Simulation summary

DFT-r2SCAN gives Ni5Rh2Zn (Fmmm) (remark: metallic, and in good metals electrons carry most of the heat) a Pugh's ratio B/G of 2.23, a longitudinal elastic wave velocity (vl) of 5.81 km s⁻¹, a S-wave velocity VS of 3.07 km s⁻¹, a mean sound speed of 3.44 km s⁻¹, a Debye temperature of 450 K and a minimum lattice thermal conductivity κ_min of 1.3 W m⁻¹ K⁻¹.
r2SCAN+U+rVV10 and HSE06 gives CoSeO3·H2O (P21/c) a frequency of the strongest IR mode of 625 1/cm, an infrared intensity IIR of the strongest IR-active phonon of 757 km/mol, a total infrared absorption intensity of 5161 km/mol and a wavenumber of the highest-lying longitudinal polar phonon of 3612 1/cm.
DFT-r2SCAN predicts that HfPdAu (C2/m) has a reflectivity (450 nm) of 44 %, a reflectivity (550 nm) of 41 %, a reflectivity (633 nm) of 36 % and a reflectivity (650 nm) of 35 %.
r2SCAN+rVV10 with HSE06 band edges gives BaTiSi3O9(0001) on top of hexagonal GaN(0001)A a valence band step from GaN to BaTiSi3O9 of -1.69 eV and a conduction band step from GaN to BaTiSi3O9 of 0.174 eV.
DFT-HSE06 gives a neutral vacancy on the O sublattice in BaIn2O4 (#227) (28-atom cell) a calculated maximum gap around the Fermi energy of 1.843 eV and a calculated occupied-unoccupied gap of 1.843 eV. As measured, undoped BaIn2O4 (monoclinic, P21/c) has a band gap of 2.8 eV (powder, diffuse reflectance).
DFT-HSE06 gives CsRb4Zn3F12 (#229) a calculated spin-resolved band gap (one channel) of 7.16 eV.
DFT-r2SCAN predicts that CuNiSe2 (#2) has an unscreened Drude plasma energy of 3.37 eV, a lowest bare plasma energy over all polarisations of 2.85 eV, a lowest plasmon excitation energy of 19.79 eV, a localized surface plasmon resonance quality factor −ε1/ε2 at 633 nm of 0.37, a solar absorptance at zero transmittance of 46 % and a luminous transmittance of a 10 nm thick film of 41 %.
r2SCAN+rVV10 gives Na2LiPaSe4 (#10) an energy above the convex hull of 23 meV/atom, a cohesive energy of 4.19 eV atom⁻¹, a theoretical density of 5.15 g cm⁻³ and a formation enthalpy with spin-orbit coupling of -1.506 eV atom⁻¹.
DFT-r2SCAN gives CePd2Sn2 (P21/m) a plasma frequency ωp of 3.89 eV, a square root of the mean-square Fermi velocity of 4.75 ×10⁵ m/s, a bulk resistivity × electron mean free path of 16.2 ×10⁻¹⁶ Ω m², a minimum plasma frequency of 3.24 eV, a highest plasma frequency ωp in any direction of 4.51 eV and a ρλ product along the best axis of 12.1 ×10⁻¹⁶ Ω m².
DFT-r2SCAN predicts that Nb6VMo5 (Immm) has a nearest-neighbour bond length d(Nb–Mo) of 2.76 Å and a nearest-neighbour bond length d(Nb–V) of 2.79 Å.
DFT-r2SCAN predicts that VCrP2 (#26) has a 11 component of the elastic stiffness tensor in Voigt notation of 191 GPa, a 12 component of the elastic stiffness tensor in Voigt notation of 56.8 GPa, a 13 component of the elastic stiffness tensor in Voigt notation of 38.1 GPa, a 22 component of the elastic stiffness tensor in Voigt notation of 232 GPa, a 23 component of the elastic stiffness tensor in Voigt notation of 68.1 GPa and a 33 component of the elastic stiffness tensor in Voigt notation of 195 GPa.
PET-OMat-S (machine-learned potential) predicts that Cu2ZnCdV2O8 (#12) has a V/N of 12.3 A^3/atom.
DFT-PBEsol predicts that NaGaGeS4 (#82) has a bulk modulus B of 25 GPa.
DFT-r2SCAN gives Mn2Sn (#62) a formation enthalpy of -0.01 eV atom⁻¹.
DFT-r2SCAN predicts that Zn3CuSe4 (#215) has a bulk modulus B of 67 GPa.
DFT-r2SCAN gives MgZnGa (#12) an abs(CQ) for Zn of 11.0 MHz, a highest zero-field quadrupole resonance frequency of the Zn nuclei of 3.25 MHz, a Ga-site Vzz of 5.60 ×10²¹ V/m², a quadrupole asymmetry parameter for gallium of 0.20, an abs(CQ) for Ga of 23.2 MHz and a highest zero-field quadrupole resonance frequency of the Ga nuclei of 11.7 MHz.
r2SCAN with spin–orbit coupling gives CaMg2P2 (#164) a Seebeck coefficient along a at zero doping and T = 900 K of -647 μV K⁻¹ and a c-axis Seebeck coefficient αc (undoped, T = 900 K) of 638 μV K⁻¹.
DFT-HSE06 predicts that PbHfSe3 (#62) has a calculated Eg^dir of 1.57 eV.
DFT-r2SCAN predicts that the (110) surface plane of Hf3O3N2 (#63) has a surface formation energy of 1.21 J/m2.
r2SCAN+rVV10 gives La4Mn3Sb8 (#121) a Fermi-level DOS including spin-orbit effects of 0.30 per eV per atom.
HSE06 with spin–orbit coupling gives conduction electrons in Ba2BiScO6 (#225) a maximum PF/τ at 300 K of 11 ×10¹⁰ W/(m K² s), a maximum PF/τ at 600 K of 30 ×10¹⁰ W/(m K² s) and a maximum PF/τ at 900 K of 50 ×10¹⁰ W/(m K² s).
r2SCAN+rVV10 predicts that BP(100) grown on cubic GaN(100), fit 2 has a closest approach of atoms across the junction of 1.65 Å.
DFT-r2SCAN gives Ca7Tl3N2 (#65) an imaginary dielectric function ε2 (interband only) at 0.5 eV of 10, an imaginary dielectric function ε2 (interband only) at 0.75 eV of 6.5, an imaginary dielectric function ε2 (interband only) at 1 eV of 5.6, an imaginary dielectric function ε2 (interband only) at 1.25 eV of 6.3, an imaginary dielectric function ε2 (interband only) at 1.5 eV of 14 and an imaginary dielectric function ε2 (interband only) at 2 eV of 14.
DFT-r2SCAN predicts that Li6Zn2In4Ga8Se12S5 (#164) has a calculated Kane energy parameter of the lowest vertical band-to-band transition of 1.65 eV.